DFT results

At the r²SCAN0 level, CdSb-type ZnSb shows a formation enthalpy of -0.15 eV/atom. Measurements on it find a formation enthalpy of -3.5 kcal/mol (298 K).
At the DFT (r2SCAN) level, tetragonal Rh3MgLa2Ge4 (P-4m2, No. 115) shows a formation enthalpy of -0.83 eV/atom.
According to DFT (r2SCAN), rhombohedral Pd4Y3 (R-3, No. 148) has a formation enthalpy of -0.93 eV/atom. As measured, it has a formation enthalpy of -649.6 kJ/mol (powder, direct synthesis calorimetry at 1473 K).
According to r²SCAN+rVV10, Te2BrCl (C2/m) has a formation enthalpy of -0.37 eV/atom.
According to r²SCAN+U, triclinic Mo15BiCa16O48 (P1, No. 1) has a formation enthalpy of -2.60 eV/atom.
According to r²SCAN+U, triclinic Ni4Bi3LaO12 (P1, No. 1) has a formation enthalpy of -1.50 eV/atom.
At the LAK level, tetragonal AgRuMo (I4mm, No. 107) shows a formation enthalpy of 0.36 eV/atom.
At the DFT (r2SCAN) level, W2IrCo (P4/mmm) shows a formation enthalpy of -0.03 eV/atom.
At the DFT (r2SCAN) level, Sc5Si2Te2 (Cmce) shows a formation enthalpy of -1.06 eV/atom.
According to r²SCAN+rVV10, rhombohedral BiBa2I (R-3m, No. 166) has a formation enthalpy of -1.58 eV/atom.
According to r²SCAN+rVV10, SnPt4S7Se3 (P3m1) has a formation enthalpy of -0.48 eV/atom.
At the revPBE+D3 level, monoclinic NiP2 (remark: D3 may have made this false) shows a formation enthalpy of -0.46 eV/atom. In experiments on it, the formation enthalpy is -40 kcal/mol (298 K).
At the DFT (r2SCAN) level, hexagonal Hf2Si (P-62m, No. 189) shows a formation enthalpy of -0.71 eV/atom. In the lab, Hf2Si (I4/mcm) shows a formation enthalpy of -0.6505 eV/atom.
At the r²SCAN+U level, trigonal VNpCsCl6 (P312, No. 149) shows a formation enthalpy of -2.11 eV/atom.
At the DFT (r2SCAN) level, orthorhombic InMg5Sr6 (Cmmm, No. 65) shows a formation enthalpy of -0.14 eV/atom.
At the r²SCAN+rVV10 level, C12H13N3S (P-1) shows a formation enthalpy of 0.02 eV/atom.
At the r²SCAN+rVV10 level, monoclinic CdHClF2 (P21/m, No. 11) shows a formation enthalpy of -1.82 eV/atom.
According to DFT (r2SCAN), Co16Zr6Si7 G phase has a formation enthalpy of -0.60 eV/atom.
At the DFT (r2SCAN) level, hexagonal Ta3SnS6 (P63/mcm, No. 193) shows a formation enthalpy of -1.14 eV/atom.
At the r²SCAN+rVV10 level, orthorhombic CoNb5 (Cmmm, No. 65) shows a formation enthalpy of 0.00 eV/atom.
At the hybrid DFT (HSE06) level, ScHfAl (P4/nmm) shows a formation enthalpy of -0.23 eV/atom.
According to SOGGA, trigonal Hf2C (P-3m1, No. 164) has a formation enthalpy of -0.69 eV/atom.
According to optB88-vdW, LiAg2In3O6 (C2/m) (remark: doubtful: it includes the strain energy of another functional's geometry) has a formation enthalpy of -1.43 eV/atom.
According to DFT (r2SCAN), orthorhombic In2ZnMg2 (Amm2, No. 38) has a formation enthalpy of -0.07 eV/atom.